First-principles data

SrFe2OSe2 [Pmmn] | DFT-r2SCAN | largest local moment: 3.11 μ_B | net magnetization: 0.00 T | energy gain of the FM state over the most stable alternative spin configuration: -69 meV per magnetic atom; vs experimental value: ordered moment 3.5 μB (for Fe, 10 K, neutron powder diffraction)
Ti2Fe5 [P6/mmm] | DFT-r2SCAN | largest local moment: 2.81 μ_B | net magnetization: 1.12 T | magnitude of the spin polarisation of the Fermi-level density of states: 19 %
SrCaFe2O5 [Cm] | r2SCAN+U | largest local moment: 3.88 μ_B | net magnetization: 0.00 T | energy gain of the FM state over the most stable alternative spin configuration: -239 meV per magnetic atom
CuRuO3 [Im-3] | DFT-r2SCAN | largest local moment: 1.02 μ_B | net magnetization: 0.35 T | magnitude of the spin polarisation of the Fermi-level density of states: 100 %